First-principles data

| Formula | Space group | Case | Method | Remark | Result | expt. |
|---|---|---|---|---|---|---|
| Cd4Te3Se | R3m | electrons | r2SCAN with spin–orbit coupling | The undoped crystal's own electrons and holes change the coefficient by 10 μV/K or more up to 10¹⁸ per cm³ at 900 K, and the second set's often at heavier doping and lower temperature too. Those values hang on the gap, and on giving electrons and holes the same relaxation time. r2SCAN usually makes a gap too narrow. HSE06 gives these bands a gap of 0.91 eV | Seebeck coefficient at 300 K (doping 1e+18 per cm³) -200 μV/K; Seebeck coefficient at 300 K (doping 1e+19 per cm³) -68 μV/K; Seebeck coefficient at 300 K (doping 1e+20 per cm³) -22 μV/K | - |
| Ga1 In2 P2 Sb1 | I4̄m2, tetragonal | - | DFT (PBEsol) | without LO-TO splitting | highest zone-center phonon 309 cm⁻¹ | - |
| Pd5 Si1 Sn1 | P4/mmm, tetragonal | - | r2SCAN meta-GGA | - | nearest neighbours (Pd–Si) 2.44 Å; nearest neighbours (Pd–Sn) 2.81 Å | - |
| LaCeAl2O6 | R32 | - | r2SCAN+U | - | electrons per atom (filled shells, Ce 4f) 1.2; band centre from the valence band top (filled shells, Ce 4f) -0.35 eV; electrons per atom (filled shells, Al 3p) 0.6; band centre from the valence band top (filled shells, Al 3p) -6.07 eV; electrons per atom (filled shells, O 2p) 5.0; band centre from the valence band top (filled shells, O 2p) -4.34 eV | - |
| Si₀.₃₇₅Ge₀.₆₂₅/Si₀.₇₁₈₇₅Ge₀.₂₈₁₂₅ interface (substrate: Si₀.₇₅Ge₀.₂₅(001)) | - | - | HSE06 with spin–orbit coupling | - | electron barrier from the first layer into the second -0.156 eV; hole barrier from the first layer into the second 0.358 eV; calculated first layer's gap 0.814 eV; calculated second layer's gap 1.02 eV | - |
| Ge1 Sn2 | P3̄, trigonal | - | r2SCAN meta-GGA | - | magnetic moment 0.00 μB per atom | - |
| ordered crystalline InGaZnO₄ | - | interstitial Fe diffusion, q = +2, unpaired electrons: 4 | HSE06 hybrid DFT | this method missed its lab check | migration barrier (along [0 1 0]) 0.38 eV | - |
| NiPt2O6 | P-31m | at 600 K | r2SCAN+U | metallic, and in good metals electrons carry most of the heat; the lattice part leaves out scattering by electrons, so may be too high | lattice thermal conductivity 9.3 W/(m K); isotopically pure lattice thermal conductivity 9.4 W/(m K); lattice thermal conductivity in 100 nm grains 7.1 W/(m K); lattice thermal diffusivity 2.6 mm²/s; isochoric heat capacity 3.56 MJ/(m³ K); heat capacity weighted anharmonic linewidth percent of frequency 1.5 | - |
| In1 Ir5 Ta4 | Pmmm, orthorhombic | - | r2SCAN meta-GGA | - | reflectance (450 nm) 53 %; reflectance (550 nm) 52 %; reflectance (633 nm) 47 %; reflectance (650 nm) 47 % | - |
| Ac3 Lu1 O4 Se2 | Cm, monoclinic | - | DFT (PBEsol) | - | static dielectric constant 15.8 | - |
| Hf1 S3 | P2₁/m, monoclinic | - | rev-vdW-DF2 | - | density 5.60 g/cm³; energy above competing phases -56 meV/atom | density = 5.7 g/cm³ |
| As2 S1 Te2 | P1̄, triclinic | - | r2SCAN+rVV10 shifted to the HSE06 gap | - | refractive index at 589 nm (at 35° from c) 3.67; refractive index at 589 nm (at 48° from a) 4.10; refractive index at 589 nm (at 21° from b) 4.55 | - |
| Ba4 O12 Pb1 Zr3 | Im3̄m, cubic | - | evGW0@PBEsol | - | calculated band gap 3.63 eV | - |
| 6H-BaTcO₃ | - | T/K = 600 | r2SCAN meta-GGA | - | frequency below which heat is carried in 100 nm grains (50%) 69 cm-1; frequency below which heat is carried in 100 nm grains (90%) 232 cm-1 | - |
| Cs1 O8 Pr1 S2 | Pnna, orthorhombic | - | r2SCAN meta-GGA | - | bulk over shear modulus 1.81; longitudinal sound speed 3.60 km/s; transverse sound speed 2.03 km/s; mean sound speed 2.26 km/s; Debye temperature 269 K; minimum lattice thermal conductivity 0.68 W/(m K) | - |
| In1 Te1 | R3m, rhombohedral | - | DD-r2SCANH | - | calculated band gap 1.20 eV | In1 Te1 (I4/mcm): band gap = 0.22 eV (polycrystal, optical absorption) |
| Zr2Bi | Cmcm | - | r2SCAN meta-GGA | - | reflectance (450 nm) 48 %; reflectance (550 nm) 48 %; reflectance (633 nm) 51 %; reflectance (650 nm) 52 % | - |
| Br2 Fr3 H1 | P3̄m1, trigonal | - | HSE06 hybrid DFT | - | calculated band gap 3.46 eV | - |
| Ba3 In1 La1 O6 | R3̄c, rhombohedral | (112̄0) surface, outermost layer 2 Ba, subsurface 2 O | r2SCAN meta-GGA | - | outer atoms move out from slab middle (Ba) -0.24 Å | - |
| zinc-blende BeSe | F4̄3m, cubic | (110) surface, outermost layer BeSe, subsurface BeSe | r2SCAN meta-GGA | - | empty surface states below conduction bottom 0.29 eV; tensile surface stress averaged over directions 0.5 N/m | - |
| MnTa2Se4 | C2/m | at 300 K | r2SCAN meta-GGA | - | cubic forces at classical thermal displacements percent of harmonic 16; four phonon percent of heat carrying phonons scattering 7; tunnelling percent of conductivity 4 | - |
| CaGeO3 perovskite | Pnma | Ca vacancy, in the growth that favours it most | r2SCAN with HSE06 band edges | - | formation energy with Fermi level at valence band top (charge +2) 2.37 eV; formation energy with Fermi level at valence band top (charge +1) 3.92 eV; formation energy with Fermi level at valence band top (charge 0) 4.93 eV; formation energy with Fermi level at valence band top (charge -1) 5.19 eV; formation energy with Fermi level at valence band top (charge -2) 6.52 eV | - |
| Ir1 Sn5 Sr1 | P4/mmm, tetragonal | - | r2SCAN meta-GGA | - | states at the Fermi level per eV per atom of its element (Sr 4d) 0.10; states at the Fermi level per eV per atom of its element (Ir 5d) 0.33; states at the Fermi level per eV per atom of its element (Sn 5s) 0.064; states at the Fermi level per eV per atom of its element (Sn 5p) 0.24 | - |
| TaNb2Si3C6 | P3m1 | - | HSE06 hybrid DFT | doubtful: it includes the strain energy of another functional's geometry | formation energy 0.02 eV per atom | - |